* titanium aluminum carbide (Ti3AlC) (R-3m, #166), Al-site Mo (Mo_{Al}), 1 out of 7: r2SCAN lattice constant a 5.899 Å, lattice constant c 7.229 Å, mean distance from the doped site to its 12 nearest neighbours 2.913 Å, change in volume per atom 0.352 %
* W-Rh compound W3Rh5 (Amm2, #38): r2SCAN lattice constant a 4.390 Å, lattice constant b 5.466 Å, lattice constant c 9.567 Å, density 15.42 g/cm³, mean distance to the nearest neighbour 2.696 Å, shortest distance from W to its first shell of neighbours 2.691 Å
* ordered Li0.5Na0.5BiTe2 (P2/m, #10): r2SCAN lattice constant a 7.702 Å, lattice constant b 4.445 Å, lattice constant c 7.787 Å, density 6.320 g/cm³, mean distance to the nearest neighbour 3.143 Å
* scandium niobium boride (Sc2NbB6) (P6/mmm, #191), B-site C (C_{B}), 5.56% C substitution: r2SCAN lattice constant a 5.355 Å, lattice constant c 3.458 Å, mean distance from the doped site to its 3 nearest neighbours 1.736 Å, change in volume per atom -1.077 %
* Mg-Sc-Pd compound Mg2ScPd2 (P-3m1, #164), Mg-site Cu (Cu_{Mg}), 1 out of 12: r2SCAN lattice constant a 4.509 Å, lattice constant c 5.452 Å, mean distance from the doped site to its 11 nearest neighbours 2.901 Å, change in volume per atom -1.389 %
* C16H6Cl2N4 (P21/c), at 6 GPa: r²SCAN+D3(BJ) lattice constant a 3.337 Å, lattice constant b 18.02 Å, lattice constant c 8.780 Å, density 2.141 g/cm³, mean distance to the nearest neighbour 1.248 Å, shortest distance from C to its first shell of neighbours 1.077 Å
* cesium erbium cadmium telluride (CsErCdTe3) (Cmcm, #63), +0.75% [001] uniaxial strain: PBEsol lattice constant a 4.394 Å, lattice constant b 16.93 Å, lattice constant c 11.66 Å, density 6.089 g/cm³, mean distance to the nearest neighbour 3.011 Å, shortest distance from Cd to its first shell of neighbours 2.779 Å; vs experimental value: CsErCdTe3 (Cmcm): a = 4.463, b = 16.812, c = 11.706 Å (293 K, diffraction, on the paper's own axes); unstrained CsErCdTe3 (orthorhombic, Cmcm): density 6.016 g/cm³ (X-ray density)
* Ti-Cr-Mn compound TiCr2Mn (F-43m, #216): PBEsol lattice constant a 5.740 Å
* barium manganese fluoride (BaMnF4) (Cmc21, #36): r²SCAN+U lattice constant a 4.251 Å, lattice constant b 15.102 Å, lattice constant c 5.956 Å; vs experimental value: a = 4.22 Å (on the paper's own axes)
* cesium indium sulfide (Cs4In2S5) (P-1, #2), Cs-site K (K_{Cs}) (4-fold site), 1 out of 16: HSE06 lattice constant a 8.062 Å, lattice constant b 9.764 Å, lattice constant c 11.16 Å, mean distance from the doped site to its 4 nearest neighbours 3.354 Å, change in volume per atom -0.478 %
* Zr-Pt compound ZrPt (Cmcm, #63): r²SCANh lattice constant a 3.404 Å, lattice constant b 10.411 Å, lattice constant c 4.293 Å
* delta-YH2 (Fm-3m, #225): HSE06 lattice constant a 5.190 Å; vs experimental value: a = 5.205 Å (CaF2 type)
* Fe-Mn compound Fe7Mn3 (P3m1, #156): r2SCAN lattice constant a 2.444 Å, lattice constant c 19.39 Å, density 9.202 g/cm³, mean distance to the nearest neighbour 2.388 Å
* AlBAsSb (Pmm2, #25), -1% (001) biaxial strain: r2SCAN lattice constant a 3.772 Å, lattice constant b 3.820 Å, lattice constant c 5.705 Å, density 4.736 g/cm³, mean distance to the nearest neighbour 2.287 Å, shortest distance from As to its first shell of neighbours 2.209 Å
* γ-CuMoO4 (P-1, #2), Cu-site Cr (Cr_{Cu}) (site 2 of 3), 1 out of 6: r2SCAN lattice constant a 6.355 Å, lattice constant b 7.843 Å, lattice constant c 9.606 Å, mean distance from the doped site to its 5 nearest neighbours 1.950 Å, change in volume per atom -1.346 %
* Fe-Pt-Ni compound FePtNi2 (I4/mmm, #139): r2SCAN lattice constant a 3.667 Å, lattice constant c 7.282 Å
* cesium copper zirconium sulfide (CsCuZrS3) (Cmcm, #63): revPBE+D3 lattice constant a 3.719 Å, lattice constant b 15.342 Å, lattice constant c 9.708 Å; vs experimental value: a = 3.781 Å (single crystal, 293 K, single-crystal X-ray diffraction, on the paper's own axes)
* Mg-Ir-Zn compound MgIrZn (Amm2, #38): r2SCAN lattice constant a 4.274 Å, lattice constant b 3.066 Å, lattice constant c 13.37 Å, density 10.68 g/cm³, mean distance to the nearest neighbour 2.659 Å
* AgCu4NiSn2 (Pmm2), -3% uniaxial strain along [010]: r2SCAN lattice constant a 4.371 Å, lattice constant b 5.437 Å, lattice constant c 4.865 Å, density 9.453 g/cm³, mean distance to the nearest neighbour 2.591 Å, shortest distance from Ag to its first shell of neighbours 2.671 Å
* silver gallium sulfide (AgGaS2) (P3m1, #156): HSE06 lattice constant a 3.576 Å, lattice constant c 6.856 Å, density 5.288 g/cm³, mean distance to the nearest neighbour 2.446 Å, shortest distance from Ag to its first shell of neighbours 2.440 Å, longest distance from Ag to its first shell of neighbours 2.690 Å; vs experimental value: AgGaS2 (chalcopyrite, I-42d): density 4.72 g/cm³ (X-ray)
* manganese iron boride (MnFe3B4) (Pmm2, #25): r2SCAN lattice constant a 2.927 Å, lattice constant b 2.934 Å, lattice constant c 7.628 Å, density 6.734 g/cm³, mean distance to the nearest neighbour 1.969 Å
* gray antimony (Sb): PBE0 lattice constant a 4.308 Å, lattice constant c 11.713 Å; vs experimental value: a = 4.31, c = 11.279 Å (arsenic structure, 299 K, X-ray diffraction)
* barium iridium oxide (Ba2IrO4) (I4/mmm, #139), Ba-site Cs (Cs_{Ba}), 10% Cs substitution: r2SCAN lattice constant a 4.002 Å, lattice constant c 13.51 Å, mean distance from the doped site to its 9 nearest neighbours 2.957 Å, change in volume per atom 0.718 %
* Au3AlSbBi (P21/m, #11): PBEsol lattice constant a 7.079 Å, lattice constant b 4.146 Å, lattice constant c 8.937 Å, density 12.19 g/cm³, mean distance to the nearest neighbour 2.684 Å, β of the conventional cell 99.92 °
* MoPt2-type VPt2: revPBE+D3 lattice constant a 2.697 Å, lattice constant b 3.764 Å, lattice constant c 8.258 Å; vs experimental value: a = 2.724, b = 8.302 Å (X-ray powder diffraction, on the paper's own axes)
* barite-type BaCrO4: LAK lattice constant a 9.156 Å, lattice constant b 5.564 Å, lattice constant c 7.382 Å; vs experimental value: a = 9.117, b = 5.526, c = 7.335 Å (powder X-ray diffraction at ambient conditions, on the paper's own axes)
* L12 FePd3 (Pm-3m, #221), Pd-site Sc (Sc_{Pd}), 1 out of 24: PBEsol lattice constant a 3.836 Å, mean distance from the doped site to its 12 nearest neighbours 2.738 Å, change in volume per atom 0.815 %
* HgCd4STe4 (R3m), +0.8% biaxial strain in the (0001) plane: r2SCAN lattice constant a 4.583 Å, lattice constant c 55.27 Å, density 5.909 g/cm³, mean distance to the nearest neighbour 2.757 Å, shortest distance from Hg to its first shell of neighbours 2.825 Å, longest distance from Hg to its first shell of neighbours 2.835 Å
* C7H5Br2NO2 (P-1, #2): r²SCAN+D3(BJ) lattice constant a 4.286 Å, lattice constant b 8.678 Å, lattice constant c 11.72 Å, density 2.392 g/cm³, mean distance to the nearest neighbour 1.238 Å, shortest distance from Br to its first shell of neighbours 1.892 Å; vs experimental value: a = 4.259, b = 8.674, c = 12.083 Å (single crystal, 293 K, single-crystal X-ray diffraction, on the paper's own axes)
* HgSb4S8 (C2/c): PBE0 lattice constant a 22.231 Å, lattice constant b 4.189 Å, lattice constant c 30.355 Å, cell angle β 103.35 degrees
* LiN3 (C2/m): PBEsol lattice constant a 5.513 Å, lattice constant b 3.299 Å, lattice constant c 4.839 Å, cell angle β 104.92 degrees; vs experimental value: a = 5.627, b = 3.319, c = 4.979 Å (on the paper's own axes)
* lanthanum indium germanide (La2InGe2) (P4/mbm, #127): r2SCAN lattice constant a 7.710 Å, lattice constant c 4.455 Å